{"formula": "monoclinic Ba₂CuAsO", "sg": "P2₁/m", "xc": "r2SCAN+rVV10", "remark": "without LO-TO splitting", "highest zone-center phonon [cm⁻¹]": 390}
{"formula": "monoclinic Ba₂SiSe₅", "sg": "Cm", "xc": "r2SCAN+rVV10", "remark": "without LO-TO splitting", "highest zone-center phonon [cm⁻¹]": 464}
{"formula": "BaNi2(PO4)2", "sg": "R-3", "xc": "PBEsol+U", "remark": "without LO-TO splitting", "highest zone-center phonon [cm⁻¹]": 1138}
{"formula": "hexagonal silica", "sg": "P6₃22", "case": "shear strain of +2.25% between the [112̄0] and [11̄00] directions", "xc": "DFT-PBEsol", "remark": "without LO-TO splitting", "highest zone-center phonon [cm⁻¹]": 1242, "experimental value": "unstrained SiO2 (P42/mnm): highest zone-centre phonon 966.2 cm⁻¹ (Raman)"}
{"formula": "monoclinic LaHgHfP₃", "sg": "P2₁/m", "case": "same cell size and shape as LaHgHfAs₃", "xc": "MACE-MPA-0 (machine-learned potential)", "remark": "without LO-TO splitting", "highest zone-center phonon [cm⁻¹]": 289}
{"formula": "AuCuAs2O2Se2", "sg": "P-4m2", "xc": "MACE-MPA-0 (machine-learned potential)", "remark": "without LO-TO splitting", "highest zone-center phonon [cm⁻¹]": 344}
{"formula": "TaVWSi6", "sg": "Fmm2", "xc": "PET-OMAD-S (machine-learned potential)", "remark": "without LO-TO splitting", "highest zone-center phonon [cm⁻¹]": 407}
{"formula": "A-type cerium(III) oxide", "xc": "r2SCAN+U", "remark": "without LO-TO splitting", "highest zone-center phonon [cm⁻¹]": 434, "experimental value": "highest zone-centre phonon 409 cm⁻¹ (powder, Raman spectroscopy)"}
{"formula": "monoclinic Sn₅C₄Ge", "sg": "Cm", "xc": "PET-OMAD-S (machine-learned potential)", "remark": "without LO-TO splitting", "highest zone-center phonon [cm⁻¹]": 603}
{"formula": "orthorhombic sulfur dioxide", "sg": "P2₁2₁2₁", "case": "shear strain of +4.5% between the [001] and [010] directions", "xc": "r2SCAN+D3(BJ)", "remark": "without LO-TO splitting", "highest zone-center phonon [cm⁻¹]": 1334, "experimental value": "unstrained SO2 (Aea2): highest zone-centre phonon 1322 cm⁻¹ (infrared absorption)"}
{"formula": "tetragonal Y₆Pb₃O₂", "sg": "I4/mmm", "xc": "DFT-HSE06", "remark": "without LO-TO splitting", "highest zone-center phonon [cm⁻¹]": 344}
{"formula": "3R-molybdenum diselenide", "sg": "R3m", "xc": "r2SCAN+rVV10", "remark": "without LO-TO splitting", "highest zone-center phonon [cm⁻¹]": 352, "experimental value": "MoSe2 (2H, P63/mmc): highest zone-centre phonon 353 cm⁻¹ (few layers, film, 2 layers, 300 K, confocal Raman)"}
{"formula": "cubic SrCa₃O₄", "sg": "Pm3̄m", "xc": "DFT-r2SCAN", "remark": "without LO-TO splitting", "highest zone-center phonon [cm⁻¹]": 406}
{"formula": "orthorhombic vanadium disilicide", "sg": "Fddd", "xc": "SevenNet-l3i5 (machine-learned potential)", "remark": "without LO-TO splitting", "highest zone-center phonon [cm⁻¹]": 446}
{"formula": "FeSi-type ruthenium monosilicide", "case": "-1% strain applied along the [110] axis", "xc": "DFT-r2SCAN", "remark": "without LO-TO splitting", "highest zone-center phonon [cm⁻¹]": 452}
{"formula": "In5P4Sb", "sg": "I-4", "xc": "GFN1-xTB (tight binding)", "remark": "without LO-TO splitting", "highest zone-center phonon [cm⁻¹]": 346}
{"formula": "rhombohedral LaAu₂Al", "sg": "R3̄m", "xc": "DFT (LDA)", "remark": "without LO-TO splitting", "highest zone-center phonon [cm⁻¹]": 277}
{"formula": "trigonal PbGe₃Si₈", "sg": "P3m1", "xc": "DFT-r2SCAN", "remark": "without LO-TO splitting", "highest zone-center phonon [cm⁻¹]": 477}
{"formula": "orthorhombic TaS₂F", "sg": "Imma", "xc": "DFT-PBEsol", "remark": "without LO-TO splitting", "highest zone-center phonon [cm⁻¹]": 583}
{"formula": "rhombohedral Sr₆BiFe(BO₃)₆", "sg": "R3̄", "xc": "r2SCAN+U", "remark": "without LO-TO splitting", "highest zone-center phonon [cm⁻¹]": 1322}
{"formula": "tetragonal RuNiPt₆", "sg": "I4/mmm", "xc": "MACE-MPA-0 (machine-learned potential)", "remark": "without LO-TO splitting", "highest zone-center phonon [cm⁻¹]": 210}
{"formula": "trigonal BaBiRuO₆", "sg": "P312", "xc": "DFT-r2SCAN", "remark": "without LO-TO splitting", "highest zone-center phonon [cm⁻¹]": 648}
{"formula": "tetragonal Ta₃ZrTi₂N₆", "sg": "P4/mmm", "xc": "PET-OMat-S (machine-learned potential)", "remark": "without LO-TO splitting", "highest zone-center phonon [cm⁻¹]": 611}
{"formula": "CuV2O6", "sg": "P-1", "xc": "DFT-r2SCAN", "remark": "without LO-TO splitting", "highest zone-center phonon [cm⁻¹]": 959}